DFT results

When Ta2Se [P4/nmm] is calculated with PBEsol with spin–orbit coupling, the electron phonon coupling lambda is 0.70, the three lowest branches share of lambda is 40 %, the superconducting temperature is 3.6 K, the superconducting temperature anisotropic is 3.8 K, the superconducting temperature by McMillan's formula is 3.9 K and the superconducting temperature by Allen and Dynes formula is 4.0 K. In experiments on Ta2Se (P4/nmm), the electron–phonon coupling constant is 0.61 (layered tetragonal, tP6, ceramic, by McMillan's formula, heat capacity with McMillan equation) and the superconducting temperature is 3.8 K (by susceptibility, resistivity and heat capacity, on a polycrystal).
When Zr2Ag [I4/mmm] is calculated with r²SCAN, the electron phonon coupling lambda is 0.35, the three lowest branches share of lambda is 53 %, the superconducting temperature is 0.00 K, the superconducting temperature anisotropic is 0.00 K, the Sommerfeld coefficient with phonon enhancement is 5.0 mJ/(K² mol of formula units) and the states of both spins at Fermi level is 0.52 per eV per atom.
When TmPdSn [P-62m] is calculated with r²SCAN, the electron phonon coupling lambda is 0.35, the three lowest branches share of lambda is 34 %, the superconducting temperature without 4f moments is 0.00 K, the superconducting temperature anisotropic without 4f moments is 0.26 K, the Sommerfeld coefficient with phonon enhancement is 3.8 mJ/(K² mol of formula units) and the states of both spins at Fermi level is 0.40 per eV per atom.
We ran GGA-PBEsol on Ni2Pd [I4/mmm] and found that its electron phonon coupling lambda (carriers by spin, minority) is 0.43 and its transport electron phonon coupling (carriers by spin, minority) is 0.47.
When YPdSn [P-62m] is calculated with r²SCAN, the electron phonon coupling lambda is 0.21, the three lowest branches share of lambda is 30 %, the superconducting temperature is 0.00 K, the superconducting temperature anisotropic is 0.00 K, the Sommerfeld coefficient with phonon enhancement is 2.9 mJ/(K² mol of formula units) and the states of both spins at Fermi level is 0.34 per eV per atom.
We ran r²SCAN on ScZn12 [I4/mmm] and found that its electron phonon coupling lambda is 0.28, its three lowest branches share of lambda is 21 %, its superconducting temperature is 0.00 K, its superconducting temperature anisotropic is 0.00 K, its Sommerfeld coefficient with phonon enhancement is 7.1 mJ/(K² mol of formula units) and its states of both spins at Fermi level is 0.18 per eV per atom.
When Sr2FeO4 [I4/mmm] is calculated with GGA-PBEsol, the electron phonon coupling lambda (carriers by spin, minority) is 0.38 and the transport electron phonon coupling (carriers by spin, minority) is 0.40.
When Co4Pt [I4/m] is calculated with GGA-PBEsol, the electron phonon coupling lambda (carriers by spin, minority) is 0.77 and the transport electron phonon coupling (carriers by spin, minority) is 0.81.
When Nb2W3Mo2 [R-3m] is calculated with PBEsol with spin–orbit coupling, the electron phonon coupling lambda is 0.23, the three lowest branches share of lambda is 17 %, the superconducting temperature is 0.00 K, the superconducting temperature anisotropic is 0.00 K, the Sommerfeld coefficient with phonon enhancement is 9.1 mJ/(K² mol of formula units) and the states of both spins at Fermi level is 0.45 per eV per atom.
We ran GGA-PBEsol on dhcp Co [P63/mmc] and found that its electron phonon coupling lambda (carriers by spin, minority) is 0.57 and its transport electron phonon coupling (carriers by spin, minority) is 0.60.
When Li2AgSn [F-43m] is calculated with PBEsol with spin–orbit coupling, the electron phonon coupling lambda is 0.34, the three lowest branches share of lambda is 45 %, the superconducting temperature is 0.00 K, the superconducting temperature anisotropic is 0.00 K, the Sommerfeld coefficient with phonon enhancement is 3.3 mJ/(K² mol of formula units) and the states of both spins at Fermi level is 0.26 per eV per atom.